compound; space group; case; expt.; theory; elastic Debye temperature [K]
NiCuGa; P3m1; -; -; DFT-PBEsol; 334.1
RhCuAl; F4̄3m; -; -; DFT-PBEsol; 131.3
RuWMo₂; Fm3̄m; -; -; DFT-PBEsol; 363.7
Ti₂RuMo; P4/mmm; -; -; DFT-r2SCAN; 423.8
FeB-type LaSi; Pnma; -; Debye temperature 317 K (ceramic, calorimetric, heat capacity); DFT-PBEsol; 312.0
WMoGe; R3m; -; -; DFT-PBEsol; 263.1
TiSiN₂O; Cc; -; -; DFT-PBEsol; 546.4
TaVC₂; P6̄m2; -; -; DFT-PBEsol; 534.9
Ir₂CuAl; P3m1; -; -; DFT-r2SCAN; 400.2
TiTaAl₂; P4/mmm; -; -; DFT-PBEsol; 416.7
Ba₂PdO₃; Immm; -; -; DFT-PBEsol; 337.3
wurtzite GaN; -; -1% (0001) biaxial strain; unstrained GaN (P63mc): Debye temperature 600 K (298 K); DFT-PBEsol; 616.6
NbAgCuAl; P4mm; -; -; DFT-PBEsol; 386.5
hydrophilite (CaCl₂); -; -; -; DFT (LDA); 247.3
L12-ordered NiPd₃; -; -; -; DFT-PBEsol; 360.9
Au; Fm3̄m; -; Debye temperature 162 K (calorimetric, limit T to 0 K); DFT-PBEsol; 146.4
wurtzite ZnO; P6₃mc; at 8 gigapascals; ZnO (wurtzite, P63mc) at ambient pressure: Debye temperature 416 K (calorimetric, low-temperature limit); DFT-PBEsol; 349.4
Cu3Au-type ZrIr₃; -; -; -; DFT-PBEsol; 404.5
PdTe₂; P3̄m1; at 2 gigapascals; PdTe2 (CdI2-type 1T, P-3m1) at ambient pressure: Debye temperature 207 K (single crystal, calorimetric, specific heat); DFT-PBEsol; 237.3
TaNbC; P3m1; (1+1) SL; -; PET-OMat-S (machine-learned potential); 412.4
SrSi₂; P3̄m1; -; SrSi2 (P4332): Debye temperature 380 K (polycrystal, from elastic constants, quoted from Hashimoto et al.); WC; 369.4
TaNb₄VN₆; P6̄; -; -; MACE-MPA-0 (machine-learned potential); 467.9
Ge₃C; P4̄m2; -; -; GFN1-xTB (tight binding); 377.2
Ag; Fm-3m; -; Debye temperature 220 K (fcc); BLYP; 170.9
defect chalcopyrite CdGa₂S₄; I4̄; at 3 gigapascals; CdGa2S4 (phase not stated) at ambient pressure: Debye temperature 373 K (80 K, calorimetric, effective value from heat capacity at the stated temperature); DFT-PBEsol; 287.7
MoCoSi; F4̄3m; -; -; DFT-PBEsol; 485.4
ordered Si₀.₅Sn₀.₅; P3m1; -; -; DFT-PBEsol; 319.8
cubic LuH₂; -; -; Debye temperature 361 K; DFT-r2SCAN; 410.1
GeC; R3̄m; -2.4% (0001) biaxial strain; -; DFT-PBEsol; 679.3
Co₂FeGa; Fm3̄m; -; -; DFT-PBEsol; 491.7
In₂AlAs₃; I4̄m2; -; -; DFT-PBEsol; 272.9
NbRu2; I4/mmm; -; -; DFT-PBEsol; 355.8